{"formula": "zinc-blende gallium phosphide", "sg": "F-43m, cubic", "case": "pressure: 4 GPa", "xc": "MS2", "hole effective mass (harmonic mean over directions) [m_e]": 0.244, "experiment": "GaP (F-43m) at ambient pressure: hole mass = 0.67 m_e (300 K)"}
{"formula": "InAuPdGe", "sg": "P3m1", "xc": "DFT-PBE", "ΔEf [eV per atom]": -0.25}
{"formula": "MgGaBO4", "sg": "I-4, tetragonal", "case": "compare: elements", "xc": "DFT-PBE", "DFT-PBE atomic volume [Å3/atom]": 10.89, "PBE formation energy [eV per atom]": -2.315}
{"formula": "Lu3Ir7B2", "sg": "I4/mmm, tetragonal", "xc": "DFT-r2SCAN", "density [g/cm3]": 16.44, "energy relative to competing phases [meV per atom]": 270, "cohesive energy (E_coh) [eV per atom]": 6.83, "density of states at the Fermi level [per eV per atom]": 0.46}
{"formula": "Hg4SbF5", "sg": "C2", "xc": "DFT-HSE06", "calculated Eg (direct) [eV]": 1.37}
{"formula": "ordered Na0.75Li0.25H", "sg": "Pm-3m, cubic", "xc": "vdW-DF-cx", "ΔEf [eV per atom]": -0.31}
{"formula": "rock-salt BaTe", "sg": "Fm-3m", "case": "+1.5% uniaxial strain along [110]", "xc": "rSCAN", "average volume per atom [Å3/atom]": 44.6, "experiment": "unstrained BaTe (Fm-3m): volume = 42.62 Å³/atom (diffraction)"}
{"formula": "Lu2NI2F", "sg": "P-4m2, tetragonal", "xc": "r2SCAN+rVV10", "density [g/cm3]": 7.73, "energy relative to competing phases [meV per atom]": 121, "cohesive energy (E_coh) [eV per atom]": 5.23}
{"formula": "Ti-doped WSe2 (10^18 cm⁻³) grown at 1100 °C with an anion share of 0.1", "xc": "VASP (PBEsol with hybrid band edges)", "acceptor ionisation energy [eV]": 0.320, "log₁₀ of the solute saturation concentration in cm⁻³": 19.21, "supersaturation Δμ [eV]": -0.478}
{"formula": "CsBiP2O7", "sg": "Cm", "xc": "DFT-r2SCAN", "optical dielectric constant calculated with r2SCAN": 2.81}
{"formula": "TlVO2(SeO3)", "sg": "Pna21, orthorhombic", "case": "wavelength: 1064", "xc": "crystal optics for second-harmonic generation (r2SCAN's bands, shifted to HSE06's gap)", "birefringence at 1064 nm": 0.064, "minimum phase-matchable second-harmonic wavelength λSH [nm]": 604}
{"formula": "Al3NP2", "sg": "P3m1", "xc": "DFT-PBEsol", "average volume per atom [Å3/atom]": 16.8}